DFT results

Crystal  Symmetry  Method  Mean atomic volume [A^3/atom]  expt.
Rb3SF  P4/mbm  r2SCAN+rVV10  29.2  -
Ba5Fe4S11  Pmn21  r2SCAN+rVV10  25.7  volume 25.83 Å³/atom (diffraction)
ZrTiMoN3  P312  SCAN  10.7  -
Ru4Pd2Ag7Zn2Ge3  P4/mmm  PBEsol  14.8  -